Simulation summary

r²SCAN gives the K3La(AsO4)2(100) surface (P21) (terminated by K over O) an outer atoms move out from slab middle (K) of -0.22 Å. r2SCAN+U predicts that modified pyrochlore RbFe2F6 has a net magnetic moment of 0.0 μB/atom. HSE06 + spin-orbit coupling gives the Ge/SiGe (Ge fraction 0.53125) interface, pseudomorphic on Ge(001) an electron barrier from the first layer into the second of -0.305 eV, a hole barrier from the first layer into the second of 0.270 eV, a computed first layer's gap of 0.716 eV and a computed second layer's gap of 0.681 eV. GGA-PBEsol gives WAlO4 (C2/m) a volume of 10 Å³/atom. As measured, it has a volume of 9.78 Å³/atom (diffraction). r²SCAN gives Zr2IrSi (P21/m) a reflectance (450 nm) of 43 %, a reflectance (550 nm) of 51 %, a reflectance (633 nm) of 54 % and a reflectance (650 nm) of 55 %. r2SCAN+U predicts that Ca2CrAsO6 (P21/m) has a computed band gap of 1.7 eV. r²SCAN predicts that CsCl-type ScAl has a phonon energy below which half of the resistivity at 77 K lies of 16 meV. r²SCAN predicts that SrLaMgNbO6 (I-4) has a powder d of 2.75 pm/V, a largest d with pump and harmonic polarised alike of 3.76 pm/V and a Miller ratio of 0.070 pm/V. r2SCAN+rVV10 predicts that amorphous Sn0.45Si0.29Ga0.26O1.87 (remark: a learned potential made the glass) has a harmonic heat capacity (500 K) of 0.558 J/(g K) and a harmonic heat capacity (600 K) of 0.582 J/(g K). r2SCAN+rVV10 predicts that amorphous Si41B34Ca25 oxide (remark: a learned potential made the glass) has an electronic dielectric constant of 2.44 and a static dielectric constant of 6.31. r²SCAN predicts that Ga3SiCN3 (Pm) has an elastic constant (C44) of 132 GPa, an elastic constant (C55) of 113 GPa, an elastic constant (C66) of 112 GPa, an elastic constant (C15) of 2.6 GPa, an elastic constant (C25) of 1.9 GPa and an elastic constant (C35) of -2.9 GPa. HISS+SOC gives rock-salt HfC (Fm-3m) ((111) biaxial strain, ε_∥ = +3%, ε_⊥ = 0) a computed band gap of 0.0 eV.